First-principles data

Within HSE06 hybrid DFT, Zn2ScAlO5 (P63/mmc) is found to have a calculated least direct gap of 4.60 eV.
Within HSE06 hybrid DFT, Cs3CoF5 (I4/mcm) is found to have a calculated least direct gap of 5.33 eV.
Ca2V2O7 (P-1) was studied in HSE06 hybrid DFT, where its calculated least direct gap equals 4.59 eV. As measured, it has a band gap of 2.67 eV (powder, UV-visible absorption edge).
Within r2SCAN+rVV10, BaPb2Sn3Te6 (C2/m) is found to have a calculated least direct gap of 0.94 eV and a calculated band gap with spin-orbit coupling of 0.46 eV.
Within HSE06 hybrid DFT, BaSrTi2OSe2F2 (I4mm) is found to have a calculated least direct gap of 1.48 eV.
Within HSE06 hybrid DFT, half-Heusler ScNiSb (F-43m) is found to have a calculated least direct gap of 1.57 eV and a calculated band gap with spin-orbit coupling of 0.35 eV. Measurements on it find a band gap of 0.38 eV (Arrhenius fit of resistivity).
SrAl2O4 (P63) was studied in HSE06 hybrid DFT, where its calculated least direct gap equals 5.83 eV. When SrAl2O4 (P21) is measured, the band gap is 6.5 eV.
Within r2SCAN+rVV10, Nb2Se9 (P-1) is found to have a calculated least direct gap of 0.95 eV.